Calculations on α-boron suboxide (ε_biax = -3% in the (0001) plane) with PBEsol yield a lattice constant a of 5.209 Å, a lattice constant c of 12.36 Å, a density of 2.775 g/cm³, a mean distance to the nearest neighbour of 1.546 Å, a shortest distance from O to its first shell of neighbours of 1.448 Å and a longest distance from O to its first shell of neighbours of 1.448 Å. In experiments on unstrained B6O (R-3m), a = 5.367, c = 12.325 Å and the density is 2.601 g/cm³.

With PBEsol, we obtain for calcium cyanamide (R-3m) ([0001] axis strained uniaxially by +4.5%) a lattice constant a of 3.593 Å, a lattice constant c of 15.44 Å, a density of 2.311 g/cm³, a mean distance to the nearest neighbour of 1.546 Å, a shortest distance from Ca to its first shell of neighbours of 2.467 Å and a longest distance from Ca to its first shell of neighbours of 2.467 Å. As measured, unstrained CaCN2 (F5_1 type, R-3m) has a = 3.68, c = 14.88 Å. As measured, unstrained CaCN2 (trigonal, R-3m) has a density of 2.29 g/cm³ (293 K).

With PBEsol, we obtain for Zr3Al intermetallic (Pm-3m) a lattice constant a of 4.329 Å, a density of 6.153 g/cm³ and a mean distance to the nearest neighbour of 3.061 Å. Experiment gives it a = 4.37 Å (L1_2) and a density of 5.971 g/cm³ (X-ray density).

With PBEsol, we obtain for zinc-blende gallium antimonide (F-43m) a lattice constant a of 6.111 Å, a density of 5.572 g/cm³, a mean distance to the nearest neighbour of 2.646 Å, a shortest distance from Sb to its first shell of neighbours of 2.646 Å and a longest distance from Sb to its first shell of neighbours of 2.646 Å. When it is measured, a = 6.095 Å (zincblende) and the density is 5.614 g/cm³ (zincblende).

With PBEsol, we obtain for Pt2Ga3 intermetallic (P-3m1) (ε_biax = +1.5% in the (0001) plane) a lattice constant a of 4.307 Å, a lattice constant c of 5.143 Å, a density of 12.05 g/cm³, a mean distance to the nearest neighbour of 2.519 Å, a shortest distance from Ga to its first shell of neighbours of 2.494 Å and a longest distance from Ga to its first shell of neighbours of 3.088 Å. In experiments on unstrained Pt2Ga3 (D5_13, P-3m1), a = 4.22, c = 5.17 Å.

Calculations on Sb substituting for S in sulvanite-type Cu3TaS4 (P-43m) (1 in 16) with PBEsol yield a lattice constant a of 5.443 Å, a mean distance from the doped site to its 4 nearest neighbours of 2.619 Å and a change in volume per atom of 1.497 %.

With PBEsol, we obtain for L12 Pd3Pb a lattice constant a of 4.036 Å, a density of 13.30 g/cm³ and a mean distance to the nearest neighbour of 2.854 Å. Measurements on it find a = 4.021 Å (Cu3Au type, alloy in Pd3Pb + Pd3Pb2 two-phase field, X-ray diffraction) and a density of 13.32 g/cm³ (zvyagintsevite).

Calculations on lithium gallate (Pna21) with r2SCAN yield a lattice constant a of 5.410 Å, a lattice constant b of 6.356 Å, a lattice constant c of 5.009 Å, a density of 4.190 g/cm³, a mean distance to the nearest neighbour of 1.878 Å and a shortest distance between two atoms of 1.849 Å. When it is measured, a = 5.402, b = 6.372, c = 5.007 Å (orthorhombic wurtzite-like, 300 K, Pna21 setting, on the paper's own axes) and the density is 4.187 g/cm³ (orthorhombic, point group mm2, single crystal).

Calculations on otavite (cadmium carbonate) (R-3c) (external pressure of 3 GPa) with PBEsol yield a lattice constant a of 4.944 Å, a lattice constant c of 15.81 Å, a density of 5.133 g/cm³, a mean distance to the nearest neighbour of 1.488 Å, a shortest distance from Cd to its first shell of neighbours of 2.273 Å and a longest distance from Cd to its first shell of neighbours of 2.273 Å. Experiment gives CdCO3 (calcite type (otavite), R-3c) at ambient pressure a = 4.92, c = 16.298 Å (299 K, X-ray diffraction). Experiment gives CdCO3 (otavite, R-3c) at ambient pressure a density of 5.03 g/cm³ (calculated from X-ray cell).

Calculations on InAlP2 (indium aluminum phosphide) (P3m1) with PBEsol yield a lattice constant a of 3.999 Å, a lattice constant c of 6.585 Å, a density of 3.710 g/cm³, a mean distance to the nearest neighbour of 2.412 Å and a shortest distance between two atoms of 2.365 Å.

Calculations on Ag substituting for Hg (next to 3 Sb) in K2Hg2BiSb (potassium mercury bismuth antimonide) (P-6m2) (sublattice concentration 1/8) with PBEsol yield a lattice constant a of 4.850 Å, a lattice constant c of 10.32 Å, a mean distance from the doped site to its 3 nearest neighbours of 2.732 Å and a change in volume per atom of -0.020 %.

Calculations on beta-cristobalite silica (I-42d) ([001] axis strained uniaxially by -1%) with PBEsol yield a lattice constant a of 5.018 Å, a lattice constant c of 7.279 Å, a density of 2.177 g/cm³, a mean distance to the nearest neighbour of 1.620 Å, a shortest distance from O to its first shell of neighbours of 1.620 Å and a longest distance from O to its first shell of neighbours of 1.620 Å. In the lab, unstrained SiO2 (amorphous, quartz glass) shows a density of 2210 kg/m³ (293 K). In the lab, unstrained SiO2 (β-cristobalite, I-42d) shows a = 5.07, c = 7.17 Å.

With r2SCAN, we obtain for RbO3Br (R3m) (+0.5% biaxial strain in the (0001) plane) a lattice constant a of 6.227 Å, a lattice constant c of 8.023 Å, a density of 3.946 g/cm³, a mean distance to the nearest neighbour of 1.951 Å, a shortest distance from Rb to its first shell of neighbours of 3.063 Å and a longest distance from Rb to its first shell of neighbours of 3.154 Å. Experimentally, unstrained RbO3Br (R3m) has a = 6.218, c = 8.099 Å.

Calculations on theta-TaN (P-6m2) with PBEsol yield a lattice constant a of 2.924 Å, a lattice constant c of 2.871 Å, a density of 15.23 g/cm³, a mean distance to the nearest neighbour of 2.216 Å, a shortest distance from Ta to its first shell of neighbours of 2.216 Å and a longest distance from Ta to its first shell of neighbours of 2.216 Å. As measured, it has a = 2.94, c = 2.89 Å (single crystal, single-crystal XRD). As measured, TaN (hexagonal, P-62m) has a density of 14.36 g/cm³ (theoretical (X-ray) density).

With PBEsol, we obtain for wurtzite InN (P63mc) a lattice constant a of 3.531 Å, a lattice constant c of 5.703 Å, a density of 6.947 g/cm³, a mean distance to the nearest neighbour of 2.152 Å, a shortest distance from In to its first shell of neighbours of 2.152 Å and a longest distance from In to its first shell of neighbours of 2.161 Å. Measurements on it find a = 3.545, c = 5.703 Å (wurtzite, 298 K) and a density of 6.88 g/cm³ (hexagonal, 298 K).

Calculations on Sc3AlN4 (scandium aluminum nitride) (I4/mmm) (ε_biax = -0.5% in the (001) plane) with PBEsol yield a lattice constant a of 4.382 Å, a lattice constant c of 8.721 Å, a density of 4.321 g/cm³, a mean distance to the nearest neighbour of 2.151 Å, a shortest distance from N to its first shell of neighbours of 2.099 Å and a longest distance from N to its first shell of neighbours of 2.261 Å.

With PBEsol, we obtain for B2 ruthenium aluminide (Pm-3m) (external pressure of 6 GPa) a lattice constant a of 2.950 Å, a density of 8.282 g/cm³, a mean distance to the nearest neighbour of 2.555 Å, a shortest distance from Al to its first shell of neighbours of 2.555 Å, a longest distance from Al to its first shell of neighbours of 2.555 Å and a change in volume of -2.526 %. Experiment gives RuAl (Pm-3m) at ambient pressure a = 2.992 Å (quoted from Fleischer et al.). Experiment gives RuAl (B2, Pm-3m) at ambient pressure a density of 7.95 g/cm³.

Calculations on φ-AgIn2 (I4/mcm) (+0.5% biaxial strain in the (001) plane) with PBEsol yield a lattice constant a of 6.861 Å, a lattice constant c of 5.579 Å, a density of 8.535 g/cm³, a mean distance to the nearest neighbour of 2.895 Å, a shortest distance from Ag to its first shell of neighbours of 2.790 Å and a longest distance from Ag to its first shell of neighbours of 2.947 Å. Experiment gives unstrained AgIn2 (CuAl2 type, I4/mcm) a = 6.883, c = 5.615 Å.

With PBEsol, we obtain for RuAgCu2 intermetallic (P3m1) a lattice constant a of 2.652 Å, a lattice constant c of 8.761 Å, a density of 10.45 g/cm³ and a mean distance to the nearest neighbour of 2.569 Å.

Calculations on zinc-blende copper(I) iodide with PBEsol yield a lattice constant a of 5.943 Å, a density of 6.028 g/cm³, a mean distance to the nearest neighbour of 2.573 Å and a mean distance from I to its 4 nearest neighbours of 2.573 Å. Measurements on CuI (F-43m) find a = 6.04 Å (zincblende (B3), 298 K) and a density of 5.67 g/cm³ (marshite).

With PBEsol, we obtain for zinc-blende indium antimonide a lattice constant a of 6.522 Å, a mean distance to the nearest neighbour of 2.824 Å and a mean distance from In to its 4 nearest neighbours of 2.824 Å. When it is measured, a = 6.479 Å (298 K).

Calculations on rock-salt MgSe (Fm-3m) with PBEsol yield a lattice constant a of 5.447 Å, a density of 4.244 g/cm³, a mean distance to the nearest neighbour of 2.724 Å and a mean distance from Se to its 6 nearest neighbours of 2.724 Å. When MgSe (Fm-3m) is measured, a = 5.451 Å (NaCl type) and the density is 4.2 g/cm³ (rock salt).

With PBEsol, we obtain for Sn substituting for Bi in NiAs-type PtBi (P63/mmc) (25% Sn) a lattice constant a of 4.304 Å, a lattice constant c of 5.486 Å, a mean distance from the doped site to its 6 nearest neighbours of 2.819 Å and a change in volume per atom of -2.697 %.

Calculations on Ag3Au2InSn2 intermetallic (Pm) ([001] axis strained uniaxially by -2.4%) with r2SCAN yield a lattice constant a of 5.671 Å, a lattice constant b of 4.244 Å, a lattice constant c of 6.947 Å, a density of 10.76 g/cm³, a mean distance to the nearest neighbour of 2.828 Å and a shortest distance from Ag to its first shell of neighbours of 2.821 Å.